- ErRuSi (Pnma, powder, orthorhombic, 1.6 K): magnetic order (lab-measured) ferromagnetic
- YbCu2Si2 (I4/mmm, down to 2.0 K, by dc magnetisation measurements, on a single crystal): magnetic order (lab-measured) none
- Fe3PO7 (R3m, powder, rhombohedral): magnetic order (lab-measured) antiferromagnetic
- Cr3Te4 (C2/m, with a weak antiferromagnetic component): magnetic order (lab-measured) ferromagnetic
- Ba2FeReO6 (Fm-3m, by magnetometry, on a polycrystal): magnetic order (lab-measured) ferrimagnetic
- Fe2SiO4 (Pnma, powder, olivine): magnetic order (lab-measured) antiferromagnetic
- ErPd2Si2 (I4/mmm, tetragonal ThCr2Si2-type, 3 K): magnetic order (lab-measured) antiferromagnetic